Calculations on GaN with BEEF-vdW yield a compression modulus of 164 GPa. When GaN (P63mc) is measured, the bulk modulus is 210 GPa (isotropic average of measured elastic constants).

Calculations on orthorhombic Al$_{5}$Sb$_{3}$Te$_{3}$ [Pmm2] with PET-MAD-S 1.6 (machine-learned potential) yield a compression modulus of 37 GPa.

Calculations on trigonal Al$_{3}$Mn$_{4}$Ti$_{2}$ [P-3m1] with DFT (r2SCAN) yield a compression modulus of 91 GPa.

With DFT (r2SCAN), we obtain for MnHg2In4Pb2 [P2/m] a compression modulus of 42 GPa.